AM05 predicts that fluorite-type LuH2 (space group Fm-3m) has a volume per atom of 10 A^3/atom. Experimentally, LuH2 (Fm-3m) has a volume of 10.62 Å³/atom (diffraction).
PBEsol predicts that BiAu₂ (space group Fd-3m) (at 6 gigapascals) has a volume per atom of 20 A^3/atom. In experiments on BiAu2 (Fd-3m) at ambient pressure, the volume is 20.87 Å³/atom (diffraction).